DFT results

| Compound | Symmetry | Theory | Remark | Result | experimental value |
|---|---|---|---|---|---|
| MnRb$_2$Se$_2$S | P$\bar{1}$, #2 | DFT-HSE06 | - | computed lowest direct bandgap 1.04 eV | - |
| SrCuNb2O6F | I-4m2 | DFT-HSE06 | - | computed lowest direct bandgap 1.43 eV; computed band-gap energy (incl. SOC) 1.28 eV; computed min. direct gap (incl. SOC) 1.41 eV | - |
| TbSrTlBr$_6$ | P$\bar{3}$1c, #163 | DFT-HSE06 | 4f levels left out | computed lowest direct bandgap 4.76 eV; computed band-gap energy (incl. SOC) 4.37 eV; computed min. direct gap (incl. SOC) 4.43 eV | - |
| Rb$_3$Ge$_2$Cl$_7$ | I4/mmm, #139 | DFT-HSE06 | - | computed lowest direct bandgap 1.72 eV; computed band-gap energy (incl. SOC) 1.65 eV | - |
| CuP$_2$TeO$_8$ | P2$_1$/m, #11 | r2SCAN+U | - | computed lowest direct bandgap 2.52 eV; computed band-gap energy (incl. SOC) 2.49 eV | - |
| K3SnTe3 | P21/c | DFT-HSE06 | - | computed lowest direct bandgap 2.07 eV; computed band-gap energy (incl. SOC) 1.92 eV; computed min. direct gap (incl. SOC) 1.98 eV | - |
| Ag$_4$CaF$_6$ | P1, #1 | DFT-HSE06 | - | computed lowest direct bandgap 2.57 eV; computed band-gap energy (incl. SOC) 2.36 eV | - |
| MoBaSiO$_6$ | Fddd, #70 | DFT-HSE06 | - | computed lowest direct bandgap 4.39 eV; computed band-gap energy (incl. SOC) 4.36 eV; D$_{calc}$ 4.31 g/cm^3; energy above the convex hull of competing phases 130 meV atom⁻¹ | - |
| Li5AlO4 | Pmmn | DFT-r2SCAN | - | computed lowest direct bandgap 5.80 eV | - |
| Ba$_3$Te$_2$O$_9$ | P6$_3$/mmc, #194 | GW (G0W0 from r2SCAN) | - | computed lowest direct bandgap 5.28 eV; Z factor at the valence band edge 0.77; quasiparticle renormalization factor Z at the CBM 0.83; computed band-gap energy (incl. SOC) 5.29 eV; computed min. direct gap (incl. SOC) 5.29 eV | - |
| NbLiO$_2$F$_2$ | P2$_1$/c, #14 | DFT-HSE06 | - | computed lowest direct bandgap 5.18 eV; computed band-gap energy (incl. SOC) 5.09 eV | - |
| Rb$_4$At$_3$Br | Cmmm, #65 | r2SCAN+rVV10 | - | computed lowest direct bandgap 3.53 eV; computed band-gap energy (incl. SOC) 2.76 eV; computed min. direct gap (incl. SOC) 2.76 eV | - |
| MnZn$_2$O$_4$ | P4$_3$22, #95 | DFT-HSE06 | - | computed lowest direct bandgap 3.35 eV | - |
| C$_9$H$_7$NO$_4$Zn | C2/c, #15 | DFT-HSE06 | - | computed lowest direct bandgap 4.76 eV; computed band-gap energy (incl. SOC) 4.69 eV | - |
| ZB gallium arsenide | - | DFT-HSE06 | - | computed lowest direct bandgap 1.44 eV; computed band-gap energy (incl. SOC) 1.32 eV | band gap = 1.42 eV (300 K), band gap = 1.42 eV (zincblende, 300 K, spectroscopic ellipsometry) |
| wurtz-stannite FeCu$_2$SiS$_4$ | - | DFT-HSE06 | - | computed lowest direct bandgap 2.61 eV | - |
| BaSbF$_5$ | Pbcm, #57 | DFT-HSE06 | - | computed lowest direct bandgap 6.23 eV; computed band-gap energy (incl. SOC) 6.09 eV | - |
| BaGaIrO6 | P312 | DFT-HSE06 | - | computed lowest direct bandgap 1.52 eV | - |
| C18H15ClN2O2S | P-1 | DFT-HSE06 | - | computed lowest direct bandgap 3.87 eV; computed band-gap energy (incl. SOC) 3.81 eV | - |
| BiBaK$_2$H | P4/mmm, #123 | DFT-HSE06 | - | computed lowest direct bandgap 1.13 eV; computed band-gap energy (incl. SOC) 0.40 eV; computed min. direct gap (incl. SOC) 0.55 eV | - |
| Mg$_2$Si$_2$AsP$_3$ | C2, #5 | DFT-HSE06 | - | computed lowest direct bandgap 1.93 eV | - |
| Cd$_3$HgTe$_4$ | P$\bar{4}$3m, #215 | GW (G0W0 from r2SCAN) | - | computed lowest direct bandgap 1.23 eV; Z factor at the valence band edge 0.76; quasiparticle renormalization factor Z at the CBM 0.79; computed band-gap energy (incl. SOC) 0.97 eV; computed min. direct gap (incl. SOC) 0.97 eV | Cd0.75Hg0.25Te (alloy, F-43m): optical gap = 1.15 eV (film, electrodeposited as x = 0.72, annealed at 300 C with Hg loss, optical absorption) |
| SnMgAsP | Cc, #9 | DFT-HSE06 | - | computed lowest direct bandgap 1.69 eV; computed band-gap energy (incl. SOC) 1.65 eV; computed min. direct gap (incl. SOC) 1.65 eV | - |
| NiSb2F8 | C2/c | DFT-HSE06 | - | computed lowest direct bandgap 5.86 eV; computed band-gap energy (incl. SOC) 5.75 eV | - |